DFT results

compound  symmetry  case  theory  remark  result  measured
TiIrGa2  Cmcm  -  DFT-r2SCAN  -  B_0 159 GPa  -
barium hexaselenodiphosphate(IV)  P2_1/c  at 300 K  r2SCAN+rVV10  -  phonon thermal conductivity 1.0 W m-1 K-1; lattice thermal conductivity κ_pure of isotopically pure material 1.0 W m-1 K-1; lattice thermal conductivity at a crystallite size of 100 nm 0.75 W m-1 K-1; lattice thermal diffusivity (D_lat) 0.77 mm²/s; heat capacity at constant volume (C_v) 1.33 MJ/(m³ K); anharmonic linewidth/frequency (heat-capacity-weighted, %) 2.4  -
Rb2CoCrSe4  Fddd  -  r2SCAN+rVV10 shifted to the HSE06 gap  -  computed absorption onset energy minus bandgap 0.07 eV; direct absorption onset at α = 10 μm⁻¹ 1.29 eV; direct optical absorption coefficient α at λ = 589 nm 7.0 per μm; maximum theoretical PV efficiency for a 0.5-micrometer-thick absorber (direct absorption only) 30.6 %  -
Pd2Si  P-62m  -  DFT-r2SCAN  -  net magnetization 0.0 μB per atom  -
La2Cu3Ga5  P-4m2  -  DFT-r2SCAN  -  absorption cross section per unit volume of a small sphere in water from 400 to 700 nm 17 μm²/μm³; absorption cross section per unit volume of a small sphere in water from 700 to 1350 nm 6.8 μm²/μm³  -
Fe3Co3C  Pbcm  -  DFT-r2SCAN  -  net magnetization 1.7 μB per atom  -
GeIn2Te4  I-4  -  DFT (LDA)  -  computed energy band gap 0.6 eV  -
TlBeCrS3  Cmcm  -  r2SCAN shifted to the HSE06 gap  -  computed absorption onset energy minus bandgap 0.46 eV; direct absorption onset at α = 10 μm⁻¹ 2.45 eV; direct optical absorption coefficient α at λ = 589 nm 0.61 per μm; maximum theoretical PV efficiency for a 0.5-micrometer-thick absorber (direct absorption only) 16.7 %  -
HgSb2  I4_1/amd  -  r2SCAN+rVV10  -  unscreened free-electron (Drude) plasma energy 6.12 eV; lowest unscreened intraband plasma energy over electric-field directions 4.46 eV; position of the lowest plasmon resonance 14.11 eV; localized surface plasmon resonance quality factor −ε_1/ε_2 at 633 nm 0.91; α_s (opaque sample) 22 %; daylight transmittance of a 10 nm film 13 %  -
(001) MnNiGe surface  Pnma  10.5 Å film  DFT-PBEsol  -  density of states within about 0.2 eV of the Fermi energy 0.570 states/eV per atom; spin polarisation of the electronic states near the Fermi level -18.63 %; maximum site-projected spin moment 3.474 μB  -
WCr2Al  Imm2  -  DFT-r2SCAN  -  Fermi-level DOS projected onto W 5d orbitals (per eV per W atom) 0.024; Fermi-level DOS projected onto Cr 3d orbitals (per eV per Cr atom) 0.028; Fermi-level DOS projected onto Al 3p orbitals (per eV per Al atom) 0.017  -
AgPt5F28  P-1  -  DFT-r2SCAN  -  shear modulus of elasticity 4 GPa; elastic modulus 10 GPa  -
Rb3CuI2  Immm  on the lattice of Rb3AuI2  DFT-HSE06  -  ⟨d_NN⟩ 3.663 Å; mean Cu-site bond distance (CN = 6) 3.656 Å  -
Ta3W4Ru  Pmm2  -  PBEsol+DMFT  -  maximum long-time d-shell magnetic moment in the paramagnetic phase 0.079 μB; maximum instantaneous local moment of a d shell 1.557 μB; m*/m_band 1.024  -
Bi2In4S9  P-3c1  -  DFT-r2SCAN  -  mean linear CTE at 300 K 10.1 ppm/K; mean coefficient of linear thermal expansion from 300 to 1000 K 10.7 ppm/K; coefficient of thermal expansion at 300 K in the full quasiharmonic approximation 10.6 ppm/K; Gruneisen constant at 300 K 1.41; thermal pressure coefficient γ_V at 300 K 2.3 MPa/K; relative volume increase due to zero-point motion 0.44 % of volume  -
CdZn2S3  Cc  Cd 3d5/2 core-level photoemission  DFT-HSE06  -  binding energy relative to the valence band maximum 401.46 eV  -
BaSr2(AsO4)2  R-3m  -  DFT-r2SCAN  -  conduction-band effective mass 0.43 m_e  -
Rb2Hg2PdBr8  C2/m  -  r2SCAN+rVV10  -  distance to the convex hull 0.0 meV/atom; atomization energy per atom 2.49 eV per atom; density 5.41 g/cm³; formation energy E_f calculated with spin–orbit coupling (SOC) -0.991 eV per atom  -
dhcp palladium  P6_3/mmc  -  DFT-r2SCAN  -  cell volume per atom 15 Å³/atom  Pd (Fm-3m): volume = 14.71 Å³/atom (diffraction)
Mo2CrB2  P4/mbm  -  DFT-r2SCAN  -  ΔH_f -0.4 eV per atom  -
NiPtGeO6  P-31c  at 600 K  r2SCAN+U  -  cubic anharmonic force as a percentage of the harmonic force at classical thermal displacements 18; % of heat-carrying phonon scattering from 4ph processes 6; tunnelling contribution as a percentage of thermal conductivity 6  -
Cu(001) in contact with TiB(210)  -  -  r2SCAN+rVV10  -  ideal work of separation 3.78 J m⁻²; work of adhesion (capped at twice the metal surface energy) 3.78 J m⁻²; Young's contact angle 29 deg; interfacial spacing d 1.61 Å  -
PuZrF6  R-3m  -  r2SCAN+U  -  cell volume per atom 22 Å³/atom  -
molybdenum ferrite  C2/m  -  r2SCAN+U  -  single-axis rms displacement u_rms (Fe, 0 K) 0.040 Å; single-axis rms displacement u_rms (Mo, 0 K) 0.033 Å; single-axis rms displacement u_rms (O, 0 K) 0.054 Å  -
La6P2SeS3  C2/m  -  r2SCAN+rVV10  -  5d-projected electron count per La site in the occupied bands 2.0; 4f-projected electron count per La site in the occupied bands 0.2; occupied La 4f band centre relative to E_F -2.50 eV; 3p-projected electron count per P site in the occupied bands 3.7; occupied P 3p band centre relative to E_F -2.69 eV; 4p-projected electron count per Se site in the occupied bands 4.5  -
ScInAu2O6  P2/m  -  DFT-PBEsol  -  B_0 149 GPa  -
Heusler Ni2MnSb  Fm-3m  -  time-dependent r2SCAN  -  main EELS peak energy (TDDFT) 19.6 eV  -
MgIrCuIn  F-43m  -  DFT-r2SCAN  -  5d-projected electron count per Ir site in the occupied bands 8.5; occupied Ir 5d band centre relative to E_F -2.44 eV; 3d-projected electron count per Cu site in the occupied bands 9.8; occupied Cu 3d band centre relative to E_F -3.27 eV; 5s-projected electron count per In site in the occupied bands 1.3; occupied In 5s band centre relative to E_F -6.84 eV  -
hafnium lead carbide MAX phase  -  -  DFT-r2SCAN  -  Fermi-level DOS projected onto Hf 5d orbitals (per eV per Hf atom) 0.49; Fermi-level DOS projected onto Pb 6s orbitals (per eV per Pb atom) 0.046; Fermi-level DOS projected onto Pb 6p orbitals (per eV per Pb atom) 0.29; Fermi-level DOS projected onto C 2p orbitals (per eV per C atom) 0.061  -
CaYRhPd  P4mm  -  DFT-r2SCAN  -  B_0 78 GPa  -
Ti2V2CN3  Cmmm  -  PET-OMat-S (machine-learned potential)  without LO-TO splitting  ω_max(Γ) 696 cm^-1  -
CsSrRhF6  Imma  -  DFT-HSE06  -  computed E_g^dir 3.35 eV; computed band-gap energy (incl. SOC) 3.32 eV  -